Simulation summary

- Hf3TiH8 (space group I4/mmm): TPSS (remark: doubtful: it includes the strain energy of another functional's geometry) ΔH_f -0.54 eV per atom
- LiBiO2 (space group Ibam): r2SCAN+D4 cell volume per atom 14.1 Å3/atom; vs measured: volume 14.51 Å³/atom (diffraction)
- CaAl2Si2 (space group P-3m1): optB88-vdW cell volume per atom 21.1 Å3/atom; vs measured: volume 21.11 Å³/atom (diffraction)
- Rb2Br3ClF2 (space group I4mm), gap: HSE06, wavelength: 589, thickness: 500: r2SCAN with independent particles and HSE06's gap high-frequency dielectric constant ε_∞ in the independent-particle approximation 3.11
- CsLi2(OH)3 (space group P21/m): r2SCAN ρ 3.22 g/cm^3, energy above the lowest-energy combination of other phases -21 meV per atom, cohesion energy 3.74 eV per atom
- zircon (ZrSiO4): PBEsol (remark: doubtful) electron effective mass m* 7.58 m₀
- NiCuAl2 (space group P4/mmm): PBE frequency of the lowest Γ-point optical mode (negative values denote imaginary frequencies) 83.13 cm-1
- BaTa2O3(AsO4)2 (space group R-3m): r2SCAN magnetic moment 0.00 μ_B/atom